We ran HSE06 on InCr(BF₄)F₂ [P1] and found that its calculated E_g is 3.7 eV.
We ran mBEEF on C₂H₆Br₅SeTa [Cmc2₁] (+1.6% biaxial strain parallel to (100)) and found that its calculated E_g is 2.3 eV.
We ran HSE06 on Li₃Sc₂AlS₆ [C2/m] and found that its calculated E_g is 2.6 eV.
When TiF2Cl2 [P2/c] (at 4.5 GPa) is calculated with HSE12, the calculated E_g is 4.2 eV.
We ran HSE06 on La₂Rh₂PdSi₃ [Amm2] and found that its calculated E_g is 0.0 eV.
We ran HSE06 on Ni4PtSe8 [C2/m] and found that its calculated E_g is 0.0 eV.
When Cd₄ZnO₅ [I4̄] is calculated with HSE06, the calculated E_g is 1.1 eV. Experiment gives Cd0.8Zn0.2O (alloy, Fm-3m) an optical gap of 2.52 eV (film, Optical gap).
We ran HSE06 on C₇H₇BrN₂S [P1̄] and found that its calculated E_g is 4.3 eV.
When Sr4O3F2 [R-3m] is calculated with r2SCAN, the calculated E_g is 4.4 eV.
We ran LDA (VWN) on YZrB₄ [P6/mmm] and found that its calculated E_g is 0.0 eV.
We ran HSE06 on C₁₁H₁₁BrN₂O₂S [P1̄] and found that its calculated E_g is 3.8 eV.
When HfRu₂Ga [Immm] is calculated with PBEsol+DMFT, the calculated E_g is 0.0 eV.
When AgAl₃As₂Se₂ [P4̄m2] is calculated with DD-r2SCANH with spin-orbit coupling, the calculated E_g is 2.4 eV.
When LaBiO₂S [P2₁/m] is calculated with HSE06, the calculated E_g is 3.4 eV.
When Ga₂AlSbTe₆ [Cm] is calculated with r2SCAN+rVV10, the calculated E_g is 0.7 eV.
When the VAlF₅ (001) surface [Immm] (7.6 Å slab) is calculated with HSE06, the calculated E_g is 4.2 eV.
When Pb6S5 [C2/m] is calculated with r2SCAN+rVV10, the calculated E_g is 0.0 eV.
We ran HSE06 on Hg₃S₂Se [C2/c] (at the lattice parameters of Pb₃S₂Se) and found that its calculated E_g is 0.9 eV.
When Cu₂HgGeTe₂Se₂ [C2] is calculated with HSE06, the calculated E_g is 0.4 eV.
When TlCuVCl₅ [C2/c] is calculated with HSE06, the calculated E_g is 1.8 eV.
We ran HSE06 on Cs₂SnGeCl₂Br₄ [Cm] (1/1 superlattice) and found that its calculated E_g is 0.8 eV.
We ran HSE06 on Cs₃Pb₂I₂Br₅ [I4/mmm] and found that its calculated E_g is 2.5 eV.
We ran HSE06 on Bi₂Sb₂Te₃Se₃ [R3m] and found that its calculated E_g is 0.5 eV.
When K₅FeO₄ [Pbca] is calculated with r2SCAN+U, the calculated E_g is 2.5 eV.
We ran PBEsol0+SOC on CaCdO₂ [P3₁21] (at the lattice parameters of SrCdO₂) and found that its calculated E_g is 3.3 eV. In the lab, unstrained Cd0.5Ca0.5O (alloy, Fm-3m) shows an optical gap of 2.83 eV.
We ran HSE12s on CuNbO₃ [P2₁/c] (-1% biaxial strain parallel to (001)) and found that its calculated E_g is 2.0 eV. Measurements on unstrained CuNbO3 (phase not stated) find a band gap of 2.0 eV (approximate).
We ran HSE12 on MoS2 [P42/mnm] and found that its calculated E_g is 0.0 eV.
When Sr2Cu [Fm-3m] (on the lattice of Sr2Rh) is calculated with r2SCAN, the calculated E_g is 0.0 eV.
When BiGaO3 [Cm] is calculated with HSE06, the calculated E_g is 3.5 eV.
When the CaY₂Au₂CuIn₃ (110) surface [Amm2] (3.6 Å slab) is calculated with r2SCAN+SOC, the calculated E_g is 0.0 eV.
When alpha-CaF₂ is calculated with HSE06, the calculated E_g is 9.4 eV. Experiment gives it a band gap of 12.0 eV (fluorite).
We ran HSE06 on VF₃ [Pm3̄m] (AFM ↑↓↑↓) (remark: doubtful: the cells may be in different spin or electronic states, so their differences needn't come from the stated change) and found that its calculated E_g is 2.8 eV.